First-principles data

Crystal & Space group & System & experiment & Method & Remark & Result \\
\hline
tetragonal Cs$_3$RhF$_7$ & P4/mbm, No. 127 & - & - & HSE06 & - & calculated direct band gap 2.14 eV \\
pyrite iron disulphide & Pa-3, No. 205 & no spin & - & r2SCAN+rVV10 & - & calculated direct band gap 0.94 eV \\
monoclinic KSmP$_2$S$_6$ & P2$_1$, No. 4 & - & - & HSE06 & 4f levels left out & calculated direct band gap 3.61 eV \\
monoclinic Ba$_2$RuO$_5$(OH) & Cm, No. 8 & - & - & HSE06 & - & calculated direct band gap 1.41 eV \\
monoclinic Ag(O$_2$)F & P2$_1$, No. 4 & - & - & HSE06 & - & calculated direct band gap 1.85 eV \\
monoclinic CuInHfS$_3$ & P2$_1$/m, No. 11 & - & - & HSE06 & - & calculated direct band gap 1.55 eV; calculated energy gap including spin-orbit interaction 1.43 eV; calculated minimum direct band gap with spin-orbit coupling 1.55 eV \\
NH4SCN & P21/c & - & - & r2SCAN+rVV10 & - & calculated direct band gap 4.72 eV \\
KSrUCl6 & P-31c & - & - & HSE06 & - & calculated direct band gap 3.33 eV \\
cubic NbPtAl & F-43m, No. 216 & - & - & HSE06 & - & calculated direct band gap 0.68 eV; calculated energy gap including spin-orbit interaction 0.49 eV \\
cubic NaLi$_8$NSe$_3$ & Pm-3m, No. 221 & - & - & HSE06 & - & calculated direct band gap 3.18 eV; calculated energy gap including spin-orbit interaction 3.13 eV \\
monoclinic BaTi$_2$O$_5$ (BT2) & C2, No. 5 & - & optical gap 3.4 eV (roughly, at an unstated temperature, from the optical absorption edge, on a single crystal), density 5.2 g/cm³ (monoclinic, single crystal) & HSE06 & - & calculated direct band gap 4.32 eV; calculated energy gap including spin-orbit interaction 3.80 eV; density 5.11 g/cc; decomposition energy ΔE$_d$ (compound minus competing phases) 18 meV/atom \\
RbTl2CaCl5 & Immm & - & - & r2SCAN+rVV10 & - & calculated direct band gap 4.37 eV; calculated energy gap including spin-orbit interaction 4.03 eV \\
monoclinic Rb$_4$AsH & C2/c, No. 15 & - & - & HSE06 & - & calculated direct band gap 1.02 eV; calculated energy gap including spin-orbit interaction 0.88 eV \\
orthorhombic RbPuBr$_3$ & Pnma, No. 62 & - & - & r2SCAN+U & - & calculated direct band gap 0.73 eV; calculated energy gap including spin-orbit interaction 0.47 eV \\
trigonal Li$_2$PrCoH$_8$ & P-3m1, No. 164 & - & - & r2SCAN & 4f levels left out & calculated direct band gap 2.28 eV \\
FrPaF6 & R-3 & - & - & HSE06 & - & calculated direct band gap 6.65 eV; calculated energy gap including spin-orbit interaction 6.14 eV; calculated minimum direct band gap with spin-orbit coupling 6.14 eV \\